* BaCaGa4O8 (space group No. 44): a hybrid's calculation of manganese's light (HSE06 ΔSCF on r2SCAN+U's structure, scaled to measurement) Mn²⁺ photoluminescence (PL) energy 1.77 eV
* FeH2C8O8F12 (space group No. 2): r2SCAN+U+rVV10 elastic constant C44 4.9 GPa, elastic constant C55 7.2 GPa, elastic constant C66 11.0 GPa, elastic constant C14 1.8 GPa, elastic constant C15 -1.7 GPa, elastic constant C16 -1.4 GPa
* LiYPaSe4 (space group No. 74): r2SCAN+rVV10 average Bader volume per Li atom 4.3 Å3, average Bader volume per Y atom 15.1 Å3, average Bader volume per Pa atom 21.3 Å3, average Bader volume per Se atom 39.6 Å3
* ordered Ta0.25Nb0.75C (space group No. 221), spin-orbit: if heavy: Eliashberg theory (on r2SCAN's linear response, with PBEsol's spin-orbit correction) r2SCAN superconducting coherence length in the clean limit, including any spin-orbit correction 36 nm, relative width of the superconducting gap distribution on the Fermi surface in r2SCAN, with any spin-orbit coupling correction 26 %, λ⟨ω²⟩ (r2SCAN, with any SOC correction) 1329 meV²
* amorphous InGaZnO4, W on In's site: HSE06 (remark: this method failed its lab check; a learned potential made the glass) standard deviation of the (+3/+2) charge transition level above the VBM across sites 0.46 eV
* Li2SrCrO4 (space group No. 121): OFR2 (remark: doubtful) hole conductivity effective mass (directional harmonic mean) 5.231 mₑ
* Nd2Ni2In (space group No. 127): r2SCAN imaginary part of the interband dielectric function at 0.5 eV 90, imaginary part of the interband dielectric function at 0.75 eV 60, imaginary part of the interband dielectric function at 1 eV 34, imaginary part of the interband dielectric function at 1.25 eV 25, imaginary part of the interband dielectric function at 1.5 eV 26, imaginary part of the interband dielectric function at 2 eV 19
* Fe6H (space group No. 12): r2SCAN V/N 10.4 Å³/atom
* Mg2HgS3 (space group No. 43), mercury-on-sulfur antisite, 16b site (0.01, 0.42, 0.88), under growth conditions most favorable to the defect: r2SCAN with HSE06 band edges defect formation energy at the valence band maximum (q = +2) -0.41 eV, defect formation energy at the valence band maximum (q = 0) 3.40 eV, defect formation energy at the valence band maximum (q = -1) 6.27 eV, defect formation energy at the valence band maximum (q = -2) 8.53 eV, defect formation energy at the valence band maximum (q = -3) 11.81 eV
* Ba2Bi3 (space group No. 71), vacancy-mediated bismuth self-diffusion, path: the easiest: r2SCAN+rVV10 on a learned potential's paths Em 0.37 eV
* Y3Pt4Ga2 (space group No. 12): r2SCAN Y-4d N(EF) per eV per Y atom 0.61, Pt-5d N(EF) per eV per Pt atom 0.19, Ga-4s N(EF) per eV per Ga atom 0.050, Ga-4p N(EF) per eV per Ga atom 0.44
* FeCoPt6 (space group No. 123): r2SCAN Bader partial charge averaged over Fe sites 1.05 e, Bader partial charge averaged over Co sites 0.78 e, Bader partial charge averaged over Pt sites -0.30 e
* AuGaS2 (space group Cc), Fe on Ga's site: r2SCAN with HSE06 band edges number of unpaired spins in charge state 0 5, number of unpaired spins in charge state -1 4
* Ba2Mg3F10 (space group C2/m), F vacancy, site 4i at 0.26 0 0.72, in the growth that favours it most: r2SCAN with HSE06 band edges defect formation energy at the valence band maximum (q = +1) -6.18 eV, defect formation energy at the valence band maximum (q = 0) 1.11 eV, defect formation energy at the valence band maximum (q = -1) 9.48 eV
* LiGdTe2 (space group No. 166), (0001) slab: r2SCAN surface energy 0.22 J/m²
* La2Al3Ge (space group R-3m): r2SCAN abs. cross section per particle volume (small sphere in water, 400–700 nm) 12 μm²/μm³, abs. cross section per particle volume (small sphere in water, 700–1350 nm) 3.8 μm²/μm³
* MoFeSi (space group No. 62): r2SCAN E_form -0.30 eV atom⁻¹
* In2Al4P5As (space group No. 156): PET-OMat-S (machine-learned potential) elastic constant C44 33.65 GPa, isotropic Poisson ratio (VRH) 0.267, empirically predicted hardness HV 5.894 GPa
* MgGaAlS4 (space group I-4): r2SCAN+rVV10 E_form -1.23 eV atom⁻¹
* Rh5Al3 (space group Cmmm): PET-OMat-S (machine-learned potential) lowest zone-centre optic mode frequency (negative when imaginary) -48.13 cm⁻¹
* tetragonal La4Ni3O10, (101) slab, O termination above NiO, O and La and, on the other side, NiO termination above O, NiO, O and La: r2SCAN mean E_surf 1.38 J/m², average of the principal surface stresses (mean of both faces, tension positive) 1.6 N/m
* YAgZn (space group No. 12): r2SCAN imaginary part of the interband dielectric function at 3 eV 6.5, imaginary part of the interband dielectric function at 5 eV 7.0
* VReSi4 (space group No. 11), (210) slab: r2SCAN work function φ 4.57 eV
* CaAu2Sn2 (space group No. 129): r2SCAN electronic DOS at the Fermi energy 0.33 per eV per atom